Calculated properties

crystal, symmetry, method, G (polycrystalline average) [GPa], isotropic modulus of elasticity E [GPa], isotropic Poisson's ratio, second-order elastic constant C11 [GPa], second-order elastic constant C12 [GPa], second-order elastic constant C13 [GPa], experiment
NaCl-type SrO, -, revPBE, 51.9, 128, 0.227, 144, 45.0, 45.0, "shear modulus = 58.69 GPa (rock salt, single crystal, 298 K, Hill average from single-crystal constants, ultrasonic pulse), Young's modulus = 143 GPa (cubic, 293 K, polycrystal average from single-crystal data), Poisson's ratio = 0.21 (cubic, polycrystal, 293 K), C11 = 160.1 GPa (cubic, single crystal, 300 K), C12 = 45 GPa"
diamond (C), -, DFT-r2SCAN, 551, 1176, 0.0671, 1116, 121, 121, "shear modulus = 536 GPa (diamond, isotropic-solid value), Young's modulus = 1180 GPa (diamond, polycrystal, CVD diamond), Poisson's ratio = 0.069 (diamond, CVD diamond), C11 = 1076.4 GPa (cubic, 298 K), C12 = 125 GPa (diamond, single crystal, 298 K, adiabatic)"
LiH, Fm3̄m, revPBE, 39.4, 85.0, 0.0787, 74.4, 13.2, 13.2, "shear modulus = 35.9 GPa (polycrystal, 298 K, 6Li isotope, ultrasound), Young's modulus = 79.3 GPa (polycrystal, 298 K, 7Li isotope, Voigt average of single-crystal constants, ultrasound), Poisson's ratio = 0.089 (powder, ultrasonic pulse-echo), C11 = 65.31 GPa (single crystal, 298 K, natural Li isotopes, adiabatic), C12 = 14.8 GPa (NaCl type, single crystal, 298 K, 7Li isotope, ultrasonic)"
V, Im3̄m, revPBE+D3, 42.4, 119, 0.404, 311, 154, 154, "shear modulus = 46.1 GPa, Young's modulus = 125 GPa, Poisson's ratio = 0.37 (bcc, polycrystal, powder-sintered, textured), C11 = 228 GPa (single crystal, 298 K, adiabatic), C12 = 119 GPa (bcc)"